According to DFT (r2SCAN), Au2IrZn3Zr3 (P-62m) has an interband imaginary permittivity ε″ at 0.5 eV of 86, an interband imaginary permittivity ε″ at 0.75 eV of 44, an interband imaginary permittivity ε″ at 1 eV of 27, an interband imaginary permittivity ε″ at 1.25 eV of 16, an interband imaginary permittivity ε″ at 1.5 eV of 15 and an interband imaginary permittivity ε″ at 2 eV of 21.
According to DFT (r2SCAN), Ta3Al2Si4 (C2) has an optical absorption per unit volume of a small spherical particle in water between 400 and 700 nm of 9.6 μm²/μm³ and an optical absorption per unit volume of a small spherical particle in water between 700 and 1350 nm of 5.0 μm²/μm³.
At the DFT (r2SCAN) level, As2BaCePt2 (P-3m1) shows a magnetic moment per atom of 0.13 μ_B/atom.
At the DFT (r2SCAN) level, InSc3Zr3 (P63/m) shows a stiffness coefficient c11 of 113 GPa, a stiffness coefficient c12 of 63.8 GPa, a stiffness coefficient c13 of 46.8 GPa, a stiffness coefficient c33 of 127 GPa and a stiffness coefficient c44 of 31.7 GPa.
According to DFT (r2SCAN), PbMgCdO4 (Imma) has an EFG V_zz (Pb) of -22.8 ×10²¹ V/m², an EFG asymmetry parameter η at the Pb site of 0.56, an EFG V_zz (Mg) of -0.59 ×10²¹ V/m², an EFG asymmetry parameter η at the Mg site of 0.53, a magnitude of C_Q(Mg) of 2.82 MHz and a highest ν_NQR(Mg) of 0.805 MHz.
According to DFT (r2SCAN), Ca4OCl6 (P63mc) has a square of the largest thickness-shear coupling factor k of 0.3 %, a maximum e_31,f of 0.10 C/m² and a maximum piezoelectric energy-harvesting figure of merit (FOM) of 0.12 GPa.
According to DFT (r2SCAN), CaSnSr (F-43m) has an electron effective mass m_n* (density of states) of 1.1 m_e, an effective DOS N_c (T = 300 K) of 2.8e+19 per cm³, an energy separation between the two lowest conduction bands of 1.05 eV, a m_h of 2.1 m_e, a m_h* (DOS) of 15 m_e and a valence band effective density of states N_v at 300 K of 1.5e+21 per cm³.
At the DFT (r2SCAN) level, CsIO4 (Pnma) shows a formation enthalpy of -0.75 eV atom⁻¹.
According to DFT (r2SCAN), Al3Hf2Ti (P63/mmc) has a CIELAB lightness L* of 77, a CIELAB a* (+ red, − green) of 4, a CIELAB b* (+ yellow, − blue) of -2 and a CIELAB chroma C* of 4.
At the r2SCAN+rVV10 level, a film of rhombohedral Ba2NF(0001) on cubic CeO2(111) shows an interfacial work of separation of 1.06 J/m2, a shortest nearest-neighbor distance across the interface of 2.38 Å and a dipole potential step across the interface of -1.47 eV.
At the DFT (r2SCAN) level, HgTeO3 (P-1) shows a stiffness coefficient c45 of 3.5 GPa, a stiffness coefficient c46 of 1.3 GPa and a stiffness coefficient c56 of 4.0 GPa.
According to r2SCAN+rVV10, C8H9N3O (P-1) has a formation enthalpy of -0.09 eV atom⁻¹.
According to DFT (r2SCAN), CaGe2MnPd (I-4m2) has a closest Ge–Ge contact distance of 2.49 Å, a shortest Mn–Ge distance of 2.54 Å, a shortest Pd–Ge distance of 2.54 Å and a shortest Ca–Ge distance of 3.18 Å.
At the CAM-B3LYP level, Cu2O5S2Sc2Sr3 (I4/mmm) (using the r²SCAN-relaxed structure) shows a computed band gap E_g of 6.02 eV. Experiment gives it a band gap of 3.11 eV (powder, diffuse reflectance).
According to r2SCAN+rVV10, a-Si0.35Se0.65 (remark: a learned potential made the glass) has a mass density (ρ) of 3.271 g/cm³, a modulus of elasticity in tension of 14.959 GPa, a mean number of nearest neighbours of 2.697, an average nearest-neighbor bond length of 2.295 Å and an energy of formation ΔE_f of -0.376 eV atom⁻¹.
At the DFT (r2SCAN) level, DyLi2NdO2Se2 (P4mm) shows a shortest Dy–O distance of 2.24 Å, a shortest Nd–O distance of 2.33 Å and a shortest Li–Se distance of 2.52 Å.